Computed values

| crystal | space group | case | theory | remark | result | observed |
|---|---|---|---|---|---|---|
| LaPdCd2 | Cmcm | - | r²SCAN | - | energy above the convex hull 0.0 meV/atom; energy of cohesion 3.18 eV per atom; total density of states (TDOS) at EF 0.41 per eV per atom; band-structure Sommerfeld coefficient γ_band 3.84 mJ/(mol K²); density ρ 8.40 g cm⁻³ | - |
| TaNi5 | F-43m | - | PBEsol+DMFT | - | coefficient of the T-linear term in the electronic heat capacity 15.240 mJ/(mol K²) | - |
| Ba2NiRhSn4 | Amm2 | - | r²SCAN | - | energy above the convex hull 16 meV/atom; energy of cohesion 4.01 eV per atom; total density of states (TDOS) at EF 0.46 per eV per atom; band-structure Sommerfeld coefficient γ_band 8.56 mJ/(mol K²); density ρ 7.15 g cm⁻³; formation energy per atom including spin-orbit coupling -0.607 eV per atom | - |
| ScCr6Ge6 | Amm2 | - | r²SCAN | - | S_vib(50 K) 25 J/(mol K); S_vib(100 K) 110 J/(mol K); S_vib(200 K) 274 J/(mol K); S_vib(298 K) 390 J/(mol K); S_vib(600 K) 607 J/(mol K); S_vib(1000 K) 771 J/(mol K) | - |
| Sr2AgSn3 | Pmm2 | - | r²SCAN | - | energy above the convex hull 39 meV/atom; energy of cohesion 3.26 eV per atom; total density of states (TDOS) at EF 0.34 per eV per atom; band-structure Sommerfeld coefficient γ_band 4.80 mJ/(mol K²); density ρ 5.69 g cm⁻³; formation energy per atom including spin-orbit coupling -0.554 eV per atom | - |
| DyNi4Si | Cmmm | - | r²SCAN | - | energy above the convex hull 0.0 meV/atom; total density of states (TDOS) at EF 0.58 per eV per atom; band-structure Sommerfeld coefficient γ_band 8.28 mJ/(mol K²); density ρ 8.91 g cm⁻³ | - |
| SrSO3 | P21/m | - | r²SCAN | - | constant-volume heat capacity at 50 K 20.0 J/(mol K); constant-volume heat capacity at 100 K 49.5 J/(mol K); constant-volume heat capacity at 200 K 76.0 J/(mol K); constant-volume heat capacity at 298 K 91.0 J/(mol K); constant-volume heat capacity at 600 K 112.0 J/(mol K); constant-volume heat capacity at 1000 K 119.5 J/(mol K) | - |
| FeAsO | P21/c | - | r²SCAN | - | energy above the convex hull 405 meV/atom; energy of cohesion 4.04 eV per atom; total density of states (TDOS) at EF 0.21 per eV per atom; band-structure Sommerfeld coefficient γ_band 1.47 mJ/(mol K²); density ρ 6.15 g cm⁻³ | - |
| Ba4Pt | Cmce | - | r2SCAN+rVV10 | - | energy above the convex hull 0.0 meV/atom; energy of cohesion 3.44 eV per atom; total density of states (TDOS) at EF 0.55 per eV per atom; band-structure Sommerfeld coefficient γ_band 6.50 mJ/(mol K²); density ρ 4.71 g cm⁻³; formation energy per atom including spin-orbit coupling -0.405 eV per atom | - |
| PdNi6In3Sn2 | P-3m1 | - | PBEsol+DMFT | - | coefficient of the T-linear term in the electronic heat capacity 18.14 mJ/(mol K²) | - |
| Cu3Ni3Sn2 | Pm | -2.4% biaxial strain in the (010) plane | PBEsol+DMFT | - | coefficient of the T-linear term in the electronic heat capacity 9.528 mJ/(mol K²) | - |
| Ca3Au4In4 | Immm | - | r²SCAN | - | energy above the convex hull 14 meV/atom; energy of cohesion 3.36 eV per atom; total density of states (TDOS) at EF 0.43 per eV per atom; band-structure Sommerfeld coefficient γ_band 11.1 mJ/(mol K²); density ρ 8.67 g cm⁻³; formation energy per atom including spin-orbit coupling -0.694 eV per atom | - |
| IrPdZn4 | C2/m | - | r²SCAN | - | energy above the convex hull 62 meV/atom; energy of cohesion 3.17 eV per atom; total density of states (TDOS) at EF 0.30 per eV per atom; band-structure Sommerfeld coefficient γ_band 4.20 mJ/(mol K²); density ρ 11.19 g cm⁻³; formation energy per atom including spin-orbit coupling -0.313 eV per atom | - |
| Au2InSn3 | Ibam | - | r²SCAN | - | energy above the convex hull 107 meV/atom; energy of cohesion 3.21 eV per atom; total density of states (TDOS) at EF 0.41 per eV per atom; band-structure Sommerfeld coefficient γ_band 5.76 mJ/(mol K²); density ρ 9.23 g cm⁻³; formation energy per atom including spin-orbit coupling -0.053 eV per atom | - |
| Fe-B-Ni glass (24 at.% B and 11 at.% Ni, balance Fe) | - | - | r²SCAN | a learned potential made the glass | vibrational entropy (300 K) 2.93 k_B per atom; zero-point energy per atom 50.5 meV/atom | - |
| MnAl2O4 spinel | Fd-3m | - | r2SCAN+U | - | S_vib(50 K) 2.1 J/(mol K); S_vib(100 K) 14.0 J/(mol K); S_vib(200 K) 52.5 J/(mol K); S_vib(298 K) 93.8 J/(mol K); S_vib(600 K) 193.2 J/(mol K); S_vib(1000 K) 276.5 J/(mol K) | standard entropy 103.8 J/(mol K) (cubic, 298 K) |
| Cr2AsN | Pmmn | - | r²SCAN | - | energy above the convex hull 188 meV/atom; energy of cohesion 4.10 eV per atom; total density of states (TDOS) at EF 0.15 per eV per atom; band-structure Sommerfeld coefficient γ_band 1.44 mJ/(mol K²); density ρ 6.50 g cm⁻³ | - |
| L12 Fe3Ge | - | - | PBEsol+DMFT | - | coefficient of the T-linear term in the electronic heat capacity 110.56 mJ/(mol K²) | - |
| Cu3Au-type Ni3Sn | - | - | r²SCAN | - | EPC constant λ 0.11; Σλ_ν/λ for the three lowest phonon branches (ν = 1–3) 52 %; superconducting transition temperature 0.00 K; superconducting critical temperature Tc (anisotropic calculation) 0.00 K; phonon-enhanced Sommerfeld coefficient 7.3 mJ/(K² mol of formula units); D(EF) including both spins 0.70 per eV per atom | Ni3Sn (P63/mmc): Sommerfeld coefficient 9 mJ/(mol K²) (from the heat capacity, on a polycrystal) |
| Cr4CoRh | F-43m | (1+1) SL | PBEsol+DMFT | - | coefficient of the T-linear term in the electronic heat capacity 12.462 mJ/(mol K²) | - |
| CrNi5 | Amm2 | - | PBEsol+DMFT | - | coefficient of the T-linear term in the electronic heat capacity 38.886 mJ/(mol K²) | - |
| FePt2 | C2/m | - | r²SCAN | - | energy above the convex hull 67 meV/atom; energy of cohesion 5.59 eV per atom; total density of states (TDOS) at EF 0.71 per eV per atom; band-structure Sommerfeld coefficient γ_band 5.01 mJ/(mol K²); density ρ 17.02 g cm⁻³; formation energy per atom including spin-orbit coupling -0.226 eV per atom | - |
| Mo-Ti-Ta glass (16 at.% Ti and 12 at.% Ta, balance Mo) | - | - | r²SCAN | a learned potential made the glass; some cells are partly ordered | total density of states (TDOS) at EF 0.87 per eV per atom; γ_band 2.5 ×10⁻⁴ k_B/K per atom | - |
| LaNiSb | F-43m | - | r²SCAN | - | S_vib(50 K) 17.4 J/(mol K); S_vib(100 K) 50.7 J/(mol K); S_vib(200 K) 96.3 J/(mol K); S_vib(298 K) 125.1 J/(mol K); S_vib(600 K) 176.7 J/(mol K); S_vib(1000 K) 214.8 J/(mol K) | - |
| Ba2RhTiO6 | Fm-3m | - | r²SCAN | - | energy above the convex hull 12 meV/atom; energy of cohesion 5.75 eV per atom; total density of states (TDOS) at EF 0.35 per eV per atom; band-structure Sommerfeld coefficient γ_band 8.3 mJ/(mol K²); density ρ 6.79 g cm⁻³ | - |
| CaNiIr2Ga4 | R-3m | - | r²SCAN | - | energy above the convex hull 73 meV/atom; energy of cohesion 4.55 eV per atom; total density of states (TDOS) at EF 0.50 per eV per atom; band-structure Sommerfeld coefficient γ_band 9.44 mJ/(mol K²); density ρ 9.54 g cm⁻³; formation energy per atom including spin-orbit coupling -0.500 eV per atom | - |
| BaLa2ZnS5 | I4/mcm | - | r²SCAN | - | constant-volume heat capacity at 50 K 75.6 J/(mol K); constant-volume heat capacity at 100 K 146.7 J/(mol K); constant-volume heat capacity at 200 K 196.2 J/(mol K); constant-volume heat capacity at 298 K 210.6 J/(mol K); constant-volume heat capacity at 600 K 220.5 J/(mol K); constant-volume heat capacity at 1000 K 223.2 J/(mol K) | - |
| C40 NbSi2 | P6222 | - | r2SCAN with the coupling to phonons | - | γ (r2SCAN, with SOC correction if any) 3.15 mJ/(mol K²) | Sommerfeld coefficient 3.45 mJ/(mol K²) (low-temperature specific heat) |
| HfMoZrCN2 | Cmcm | external pressure of 16 GPa | PBEsol+DMFT | - | coefficient of the T-linear term in the electronic heat capacity 9.900 mJ/(mol K²) | - |
| Co-Fe-B glass (25 at.% Fe and 10 at.% B, balance Co) | - | - | r²SCAN | a learned potential made the glass; some cells are partly ordered | vibrational entropy (300 K) 3.30 k_B per atom; zero-point energy per atom 42.9 meV/atom | - |
| glaserite K1.5Na0.5SO4 | - | - | r²SCAN | - | S_vib(50 K) 18.9 J/(mol K); S_vib(100 K) 58.1 J/(mol K); S_vib(200 K) 121.1 J/(mol K); S_vib(298 K) 167.3 J/(mol K); S_vib(600 K) 266.0 J/(mol K); S_vib(1000 K) 347.9 J/(mol K) | - |
| AgMg2InS4 | I-42m | - | r²SCAN | - | constant-volume heat capacity at 50 K 53.6 J/(mol K); constant-volume heat capacity at 100 K 104.0 J/(mol K); constant-volume heat capacity at 200 K 160.0 J/(mol K); constant-volume heat capacity at 298 K 180.0 J/(mol K); constant-volume heat capacity at 600 K 194.4 J/(mol K); constant-volume heat capacity at 1000 K 197.6 J/(mol K) | - |